Simulation summary

Q: What does r2SCAN + spin-orbit coupling give for holes in Ba2LaZn2TaO8 (space group P4/mmm) (remark: The undoped crystal's own electrons and holes change the coefficient by 10 μV/K or more up to 10¹⁸ per cm³ at 300 K, up to 10¹⁹ at 600 K and up to 10²⁰ at 900 K, and the second set's often at heavier doping and lower temperature too. Those values, of which some even have their sign reversed, hang on the gap, and on giving electrons and holes the same relaxation time. r2SCAN usually makes a gap too narrow. HSE06 gives these bands a gap of 1.27 eV)?
A: The Seebeck coefficient at 900 K and a carrier concentration of 1e+18 cm⁻³ is -38 μV/K, the Seebeck coefficient at 900 K and a carrier concentration of 1e+19 cm⁻³ is 5 μV/K, the Seebeck coefficient at 900 K and a carrier concentration of 1e+20 cm⁻³ is 203 μV/K and the Seebeck coefficient at 900 K and a carrier concentration of 1e+21 cm⁻³ is 84 μV/K.

Q: What does PBEsol+D3(BJ) give for 1T-SnSe2 (space group P-3m1)?
A: The cell volume per atom is 23.8 Å3/atom.
Measurements on it find a volume of 25.73 Å³/atom (diffraction).

Task: estimate the B1WC result for ordered BiSbS₀.₅Te₂.₅ (space group P2/m) (biaxial ε_∥ = +1.5%, (001) plane).
Answer: theoretical E_g (direct) 0.510 eV

Q: What does r2SCAN+rVV10 give for monolayer molybdenum disulfide contacted by bismuth(0001)?
A: The work of adhesion W_adh for rigid separation is 0.300 J m⁻², the interlayer distance is 3.19 angstrom, the contact work function is 4.25 eV and the vacuum level (VL) shift due to the added sheet is 0.197 eV.

Q: What does r2SCAN + spin-orbit coupling give for negative charge carriers (e⁻) in CuKS₃Zr (space group Cmcm) (remark: The undoped crystal's own electrons and holes change the coefficient by 10 μV/K or more up to 10¹⁹ per cm³ at 900 K, and the second set's often at heavier doping and lower temperature too. Those values hang on the gap, and on giving electrons and holes the same relaxation time. r2SCAN usually makes a gap too narrow. HSE06 gives these bands a gap of 1.49 eV)?
A: The Seebeck coefficient at 900 K and a carrier concentration of 1e+18 cm⁻³ is -184 μV/K, the Seebeck coefficient at 900 K and a carrier concentration of 1e+19 cm⁻³ is -501 μV/K, the Seebeck coefficient at 900 K and a carrier concentration of 1e+20 cm⁻³ is -335 μV/K and the Seebeck coefficient at 900 K and a carrier concentration of 1e+21 cm⁻³ is -134 μV/K.

Task: estimate the r2SCAN result for promethium nitride (PmN) (space group Fm3̄m) (remark: 4f levels left out).
Answer: ΔE_hull 0.0 meV/atom and volumetric mass density 7.94 g/cc

Q: What does r2SCAN give for ordered Cs₁.₅Rb₀.₅AuAs (space group Pm)?
A: The min. optical phonon freq. at Γ (imag. as negative) is 32.36 cm⁻¹.

Q: What does r2SCAN give for Ta5W4B2 (space group P4/mbm)?
A: The volumetric mass density is 16.86 g/cc, the energy above the lowest-energy combination of other phases is 178 meV/atom, the atomisation energy per atom is 7.86 eV/atom and the density of states at the Fermi level is 0.41 per eV per atom.

Task: estimate the r2SCAN result for Ga₂S₃SeZn (space group P1) (remark: signs depend on the cell's orientation).
Answer: electronic contribution to the Pockels coefficient r41 2.34 pm/V, electronic contribution to the Pockels coefficient r52 2.34 pm/V, electronic contribution to the Pockels coefficient r63 2.38 pm/V, electronic contribution to the Pockels coefficient r11 0.27 pm/V, electronic contribution to the Pockels coefficient r53 0.30 pm/V and electronic contribution to the Pockels coefficient r31 0.28 pm/V

Task: estimate the r2SCAN result for the (10-10) surface of Zr5HgPb3 (space group P63/mcm).
Answer: surface formation energy 1.24 J m⁻²

Q: What does r2SCAN+rVV10 shifted to the HSE06 gap give for As₂Na₈Se (space group C2/m)?
A: The n_b(589 nm) is 2.69, the refractive index at 5° from [001] at a wavelength of 589 nm is 2.81 and the n(589 nm) nearly ⊥ bc is 2.94.

Task: estimate the r2SCAN result for Al₅La (space group P6/mmm).
Answer: average formation energy E_f for a vacancy set 0.43 eV

Q: What does r2SCAN + spin-orbit coupling give for K2Mo2O7 (space group C2/m)?
A: The spin splitting ΔE_VB is 0.00 meV, the valence-band spin-splitting coefficient α is 0.00 eV Å, the conduction band spin-splitting energy is 0.00 meV and the coefficient α of the linear-in-k spin splitting in the conduction band is 0.00 eV Å.

Task: estimate the r2SCAN result for the 99Ru Mössbauer spectrum of MoRu3 (space group Imm2).
Answer: ⟨δ⟩ relative to Ru metal 0.05 mm/s

Q: What does r2SCAN+U give for CrHfO₆Ta (space group P4₂nm)?
A: The Θ_CW is -9.6 K.

Task: estimate the r2SCAN+rVV10 result for Ba₄Cl₅P (space group Immm).
Answer: ΔE_hull 53 meV/atom, atomisation energy per atom 4.47 eV/atom and volumetric mass density 3.57 g/cc